Computed values

Calculations on ScAlN2 [R3m] (ε_biax = -2% in the (11-20) plane) with DFT-r2SCAN yield a c lattice constant of 15.93 angstrom, a mass per unit volume of 3.413 g/cm3, an average distance from each atom to its closest neighbor of 1.923 angstrom, a shortest Sc–neighbor distance in the first coordination shell of 2.020 angstrom, a longest Sc bond length in the first coordination shell of 2.112 angstrom and a perpendicular strain ε⊥ along the (11-20) normal of 1.625 %.

With DFT-HSE06, we obtain for HZnOF [Pnma] (remark: doubtful: two programs disagree under PBEsol) a c lattice constant of 4.705 angstrom. In experiments on HZnOF (Pnma), a = 10.228, b = 3.112, c = 4.716 Å (diffraction, on the paper's own axes).

Calculations on Pt4Cu3 [R3] (uniaxially strained by -1.5% along [1-100]) with DFT-r2SCAN yield a c lattice constant of 6.630 angstrom, a mass per unit volume of 16.67 g/cm3, an average distance from each atom to its closest neighbor of 2.642 angstrom, a shortest Cu–neighbor distance in the first coordination shell of 2.612 angstrom, a longest Cu bond length in the first coordination shell of 2.740 angstrom and an average transverse strain of 0.558 %.

Calculations on γ-nitrogen (N) with r²SCAN+D3(BJ) (remark: doubtful) yield a c lattice constant of 5.002 angstrom and an average distance from each atom to its closest neighbor of 1.107 angstrom.